DFT results

* orthorhombic V₆MnCo (space group No. 65), Cmmm ordering: HSE06 hybrid DFT (remark: doubtful: it includes the strain energy of another functional's geometry) energy per atom referenced to the P4/mmm atomic arrangement -3.381 meV atom⁻¹
* triclinic VS₂I₂ (space group No. 2): r2SCAN+rVV10 V/N 27.6 A^3/atom
* CsCl-type TiFe: r2SCAN+D4 elastic tensor component C33 430 GPa, elastic tensor component C44 94.2 GPa, elastic tensor component C66 94.2 GPa; vs measured: C44 74.9 GPa (B2 (CsCl type), ultrasonic resonance and velocity)
* Ba4BiAsO (space group I4mm): r2SCAN and r2SCAN+rVV10 maximum Pockels coefficient r_max 5.23 pm/V, largest EO figure of merit n³r 115 pm/V, maximum n³r/ε with ε along the applied field 7.12 pm/V
* orthorhombic FrAgPuSe₃ (space group No. 63): r2SCAN+rVV10 hole effective mass along [001] 0.74 mₑ, a-axis hole effective mass 4.1 mₑ
* tetragonal MnCoZn₄ (space group No. 123), -3% uniaxial strain parallel to [100]: r2SCAN meta-GGA (remark: doubtful) lowest optical-branch frequency at the BZ center (negative for an imaginary mode) 88.09 cm^-1
* half-Heusler ErPtSb: rVV10+U V/N 24.3 A^3/atom
* tetragonal VPt₉Ga₂ (space group No. 123): r2SCAN meta-GGA d(log moment)/d(log volume) 1.92, bulk modulus of elasticity 243 GPa